DFT results

compound, space group, functional, result, observed
Cu2 Hf1 Te3, C2/m, GW (G0W0@HSE06), spectral weight of the quasiparticle peak at the VBM 0.77; renormalisation factor Z at the conduction-band minimum 0.77, -
loellingite FeAs₂, -, GW (G0W0@r2SCAN), spectral weight of the quasiparticle peak at the VBM 0.68; renormalisation factor Z at the conduction-band minimum 0.68; calculated band gap including spin-orbit coupling 0.48 eV, "band gap 0.2 eV (marcasite, single crystal, electrical resistivity)"
AgMg2InSe4, Cm, GW (G0W0@r2SCAN), spectral weight of the quasiparticle peak at the VBM 0.76; renormalisation factor Z at the conduction-band minimum 0.79, -